DFT-r2SCAN run on MgIrPt2 (Cmmm) finished: nearest neighbours (Ir–Pt) = 2.75 Å, nearest neighbours (Mg–Pt) = 2.75 Å
r2SCAN with HSE06 band edges run on AlScCO (P63mc, hexagonal), Sc vacancy, in the growth environment that most promotes this defect (remark: further charges may be stable) finished: formation energy with Fermi level at valence band top (charge +3) = 4.32 eV, formation energy with Fermi level at valence band top (charge +2) = 5.24 eV, formation energy with Fermi level at valence band top (charge +1) = 5.97 eV, formation energy with Fermi level at valence band top (charge -3) = 8.01 eV
DFT-r2SCAN run on Y6Pt13Ga4 (Im-3m) finished: shear modulus = 59.0 GPa, Young's modulus = 158 GPa, Poisson ratio = 0.33, density = 13 g/cm³, hydrostatic bulk modulus = 158 GPa, universal anisotropy index = 0.52
DFT-r2SCAN run on NiPtIrO6 (P-31c), (10-12) surface, ending in 2 O over 2 O and PtIr finished: surface energy = 1.12 J/m²
r2SCAN+rVV10 run on AgCoAs (P21/m, monoclinic) (remark: the magnetic order is undecided) finished: largest atomic moment = 0.41 μB, magnetisation = 0.06 T, size of the spin polarisation at Fermi level = 26 %, lead of parallel spins over the best other order = 0.0 meV per magnetic atom
DFT-r2SCAN run on LaTeF (P63/mmc, hexagonal), evaluated at temperature T = 300 K finished: frequency below which heat is carried in 100 nm grains (50%) = 71 cm-1, frequency below which heat is carried in 100 nm grains (90%) = 124 cm-1
DFT-r2SCAN run on Pt6Pd5Sc (Immm, orthorhombic) finished: mean Bader charge (Sc) = 1.70 e, mean Bader charge (Pd) = 0.04 e, mean Bader charge (Pt) = -0.32 e
r2SCAN+rVV10 run on Pm-3m FeNi3(110) on Fm-3m MgO(100) finished: shortest distance across = 2.15 Å, interface dipole = 1.54 eV
DFT-r2SCAN run on Zn2CuSr (Cmcm, orthorhombic) finished: phonon-limited resistivity at 300 K along the best direction = 13.35 μΩ cm, ratio of the highest to the lowest resistivity by direction = 3.25, phonon-limited resistivity at 77 K by Ziman's formula in r2SCAN = 3.53 μΩ cm, rise of the phonon-limited resistivity with temperature at 300 K in r2SCAN = 0.348 % per K, Drude lifetime of the electrons at 300 K in r2SCAN = 10.2 fs, plasma energy in r2SCAN = 5.13 eV
r2SCAN with HSE06 band edges run on Ca2BiGaO6 (P21/c), Tm on Ca's site, in equilibrium with the phases into which the crystal would decompose (remark: further charges may be stable) finished: formation energy with Fermi level in mid gap = -0.21 eV
DFT-r2SCAN run on Al7Ni16Sc6 (Fm-3m, cubic) finished: permittivity at 633 nm (ε1) = -6.7, permittivity at 633 nm (ε2) = 17
DFT-r2SCAN run on BiZn3Au4Ba2 (P-4m2, tetragonal) finished: absorption of a small sphere in water (400 to 700 nm) = 24 μm²/μm³, absorption of a small sphere in water (700 to 1350 nm) = 4.5 μm²/μm³
DFT-HSE06 run on bixbyite Dy2O3, B at the Dy position, Wyckoff position 8a (0, 0, 0) finished: zero phonon line (electron capture at charge +1) = 4.52 eV, relaxation energy (electron capture at charge +1) = 1.30 eV, mean phonon energy (electron capture at charge +1) = 43 meV, lower bound on the Huang Rhys factor (electron capture at charge +1) = 30.1, classical barrier to nonradiative capture (electron capture at charge +1) = 2.00 eV, emission peak if radiative (electron capture at charge +1) = 3.23 eV
r2SCAN+rVV10 with HSE06 band edges run on TaI2Cl2 (Immm, orthorhombic), Ta vacancy, at the chemical potentials of the host's decomposition phases finished: formation energy with Fermi level at valence band top (charge +1) = 4.41 eV, formation energy with Fermi level at valence band top (charge 0) = 5.00 eV
DFT-HSE06 run on LaKSiS4 (P21, monoclinic) finished: formation energy = -1.64 eV per atom
DFT-r2SCAN run on FePrSi (P4/nmm, tetragonal) (remark: metallic, and in good metals electrons carry most of the heat) finished: bulk over shear modulus = 2.02, longitudinal sound speed = 4.45 km/s, transverse sound speed = 2.43 km/s, mean sound speed = 2.71 km/s, Debye temperature = 297 K, minimum lattice thermal conductivity = 0.70 W/(m K)
TPSS run on Al2SeSBr2 (Pm, monoclinic) finished: median energy of the optical transitions = 7.346 eV
DFT-r2SCAN run on Cu2Zr2SiGeP2 (P-4m2, tetragonal), 1/1 superlattice finished: calculated band gap = 0.00 eV
DFT-HSE06 run on FeCuO3 (R-3, rhombohedral) finished: formation energy = -1.01 eV per atom
r2SCAN with HSE06 band edges run on Ir3Ta2MgSb3 (Cc, monoclinic), H interstitial defect finished: transition level above valence band (+1/-1) = 1.09 eV, transition level below conduction band (+1/-1) = 0.43 eV
r2SCAN+rVV10 run on Fm-3m ZrN(100) on P213 PdGa(100) finished: work of separation = 1.86 J/m², shortest distance across = 2.35 Å, contact potential = -2.39 eV
r2SCAN+U shifted to the HSE06 gap run on MoAlBa2O6 (C2/m, monoclinic) finished: refractive index at long wavelengths = 2.20, electronic permittivity = 4.83, refractive index at 589 nm = 2.28, birefringence at long wavelengths = 0.086, birefringence at 589 nm = 0.179, onset of direct absorption at 1 per μm = 1.78 eV
DFT-r2SCAN run on CaLa2Y2 (P4/mbm) finished: field gradient's asymmetry (Ca) = 0.00, field gradient's asymmetry (La) = 0.15
r2SCAN, at 300 K with vibrations run on CaMg2 (Fd-3m) finished: volume at 300 K with vibrations by r2SCAN = 28.87 Å³ per atom; vs expt.: CaMg2 (P63/mmc): volume 28.74 Å³/atom (293 K, diffraction)